| composition | cell volume [Å³], measured |
|---|---|
| BaSi6N8O (Imm2, 32 atoms per cell, X-ray diffraction) | 376 |
| MgPSe3 (R-3, hexagonal axes, 30 atoms per cell, single crystal, single-crystal X-ray diffraction) | 717 |
| CeAuAl4Ge2 (R-3m, hexagonal axes, 24 atoms per cell) | 492 |
| C9H7OS (P-1, Z = 2, 293 K, diffraction) | 394 |
| RbMnC3N3 (P21/c, 32 atoms per cell, 293 K, diffraction) | 559 |
| Pt(NH3)4PtCl4 (Magnus green salt, tetragonal, P4/mnc, Z = 2) | 529 |
| Cd2Ge7O16 (P-4b2, Z = 2, diffraction) | 592 |
| SmMn6Sn6 (P6/mmm, Z = 1, powder XRD refinement) | 241 |